We ran DFT (PBEsol) on Sc2OsCu intermetallic (space group #123) (remark: without LO-TO splitting) and found that its highest zone-center phonon frequency is 316 cm-1.
We ran HSE06+D3 on C4H5N3O2 (space group #1) and found that its lattice constant a is 4.000 Å, its lattice constant b is 5.689 Å, its lattice constant c is 6.087 Å, its density is 1.577 g/cm³, its mean distance to the nearest neighbour is 1.169 Å and its shortest distance from N to its first shell of neighbours is 1.227 Å. In the lab, it shows a = 3.898, b = 5.723, c = 6.267 Å (single crystal, 104.8 K, single-crystal X-ray diffraction, on the paper's own axes).
When La7BiSb2N2 (space group I4/mmm) is calculated with r2SCAN+rVV10, the elastic constant (C11) is 123 GPa, the elastic constant (C12) is 31.2 GPa, the elastic constant (C13) is 45.2 GPa, the elastic constant (C33) is 124 GPa, the elastic constant (C44) is 25.2 GPa and the elastic constant (C66) is 36.6 GPa.
We ran r2SCAN+rVV10 on rubidium plutonium zirconium selenide (Rb2Pu2ZrSe6) (space group #12) and found that its field gradient Vzz (Rb) is -4.45 ×10²¹ V/m², its field gradient's asymmetry (Rb) is 0.17, its quadrupole coupling size (Rb) is 14.4 MHz, its highest NQR line (Rb) is 7.22 MHz, its field gradient Vzz (Zr) is 0.77 ×10²¹ V/m² and its field gradient's asymmetry (Zr) is 0.35.
When FeIr3 (space group Pm-3m) (at 600 K) is calculated with DFT (r2SCAN) (remark: metallic, and in good metals electrons carry most of the heat; by PBEsol, their part is 37 W/(m K) at 300 K; the lattice part leaves out scattering by electrons, so may be too high), the lattice thermal conductivity is 3.9 W/(m K), the isotopically pure lattice thermal conductivity is 3.9 W/(m K), the lattice thermal conductivity in 100 nm grains is 3.0 W/(m K), the lattice thermal diffusivity is 1.3 mm²/s, the isochoric heat capacity is 2.97 MJ/(m³ K) and the heat capacity weighted anharmonic linewidth percent of frequency is 3.5.
When NbMn2Pt9 (space group P4/mmm) is calculated with r2SCAN with spin–orbit coupling, the orbital moments (spins along c, Nb) is 0.001 μB and the orbital moments (spins along a, Nb) is 0.005 μB.
We ran r2SCAN+U on thallium cobalt neptunium oxide (Tl2CoNp3O12) (space group #2) and found that its field gradient Vzz (Tl) is -9.36 ×10²¹ V/m², its field gradient's asymmetry (Tl) is 0.78, its field gradient Vzz (Co) is 5.47 ×10²¹ V/m², its field gradient's asymmetry (Co) is 0.47, its quadrupole coupling size (Co) is 55.5 MHz and its highest NQR line (Co) is 11.6 MHz.
We ran r2SCAN+U on Ba2La2Co4O11 (space group P2/m) and found that its bulk modulus is 139 GPa.
We ran r2SCAN+rVV10 on bismuth palladium fluoride (BiPd2F8) (space group #12) and found that its sizes of spin moments (with spin-orbit coupling, Pd) is 0.29 μB.
We ran r2SCAN with spin–orbit coupling on holes in the valence band of Mg2SeS (space group #122) and found that its highest power factor over relaxation time (300 K) is 16 ×10¹⁰ W/(m K² s), its highest power factor over relaxation time (600 K) is 32 ×10¹⁰ W/(m K² s) and its highest power factor over relaxation time (900 K) is 42 ×10¹⁰ W/(m K² s).
When Rh5Sn intermetallic (space group #65) is calculated with PET-OMat-S (machine-learned potential), the shear modulus (Hill average) is 93.81 GPa, the Young's modulus (Hill average) is 245.6 GPa, the Poisson's ratio (Hill average) is 0.309, the longitudinal speed of sound in a polycrystal is 5.392 km/s, the transverse speed of sound in a polycrystal is 2.836 km/s and the elastic Debye temperature is 382.6 K.
We ran DFT (r2SCAN) on Sr2PdGa10 intermetallic (space group #139) and found that its interband ε2 (3 eV) is 18 and its interband ε2 (5 eV) is 5.5.
When Fe8B3C (space group P422) is calculated with SCAN, the density of states within about 0.4 eV of the Fermi level is 0.475 states/eV per atom, the spin polarisation near the Fermi level is -43.61 % and the largest spin moment on one atom is 2.404 μB.
We ran hybrid DFT (HSE06) on the neutral Zr self-interstitial in ZrIrIn5 intermetallic (space group #123) (supercell of 28 atoms) and found that its density of states within about 0.4 eV of the Fermi level is 0.358 states/eV per atom.
We ran r2SCAN+rVV10 on La9Sb16Br3 (space group P63/m) and found that its band centre from the valence band top (filled shells, Sb 5p) is -2.24 eV, its electrons per atom (filled shells, Br 4p) is 5.3 and its band centre from the valence band top (filled shells, Br 4p) is -4.00 eV.
We ran DFT (r2SCAN) on Mg2Pt intermetallic (space group #15) and found that its density of states within about 0.2 eV of the Fermi level is 0.266 states/eV per atom, its Drude plasma energy (mean over directions) is 5.348 eV and its resistivity times mean free path, ρλ (mean over directions) is 15.18 10⁻¹⁶ Ω m².
We ran DFT (r2SCAN) on NaCaSiO3(OH) (space group #4) and found that its elastic constant (C11) is 129 GPa, its elastic constant (C12) is 67.7 GPa, its elastic constant (C13) is 59.7 GPa, its elastic constant (C22) is 153 GPa, its elastic constant (C23) is 54.2 GPa and its elastic constant (C33) is 150 GPa.
We ran DFT (r2SCAN) on platinum tin sulfide (PtSnS) (space group #29) (remark: without LO-TO splitting) and found that its highest zone-center phonon frequency is 330 cm-1.
When silver nickel rhodium fluoride (AgNiRhF6) (space group #102) is calculated with r2SCAN+U, the mean electron effective mass is 15.00 m_e.
When the (101) facet of AgF2 (silver(II) fluoride) (space group #140) (film thickness 3.7 Å) is calculated with PET-MAD-S 1.6 (machine-learned potential) (remark: doubtful), the surface energy is 0.3 J/m2.
When gold vanadium telluride (AuVTe2) (space group #166) (under 15 GPa) is calculated with WC (remark: doubtful), the mean Fermi velocity is 2.907 10⁵ m/s.
When monolayer phosphorene on ZrN(100) is calculated with r2SCAN+rVV10, the unrelaxed work of separation is 1.45 J/m², the spacing is 2.90 Å, the work function of the contact is 2.21 eV and the change of vacuum level on adding the sheet is 2.01 eV.
When a ThRh3(110) (Pm-3m) contact to Ba2BiSbO6(11-20) (R-3) is calculated with r2SCAN+rVV10 with HSE06 band edges (remark: this method failed a lab check: a barrier's change between two metals on one substrate), the hole barrier is 1.91 eV.
When LaIn3 (space group Pm-3m) is calculated with DFT (r2SCAN), the volume is 27 Å³/atom.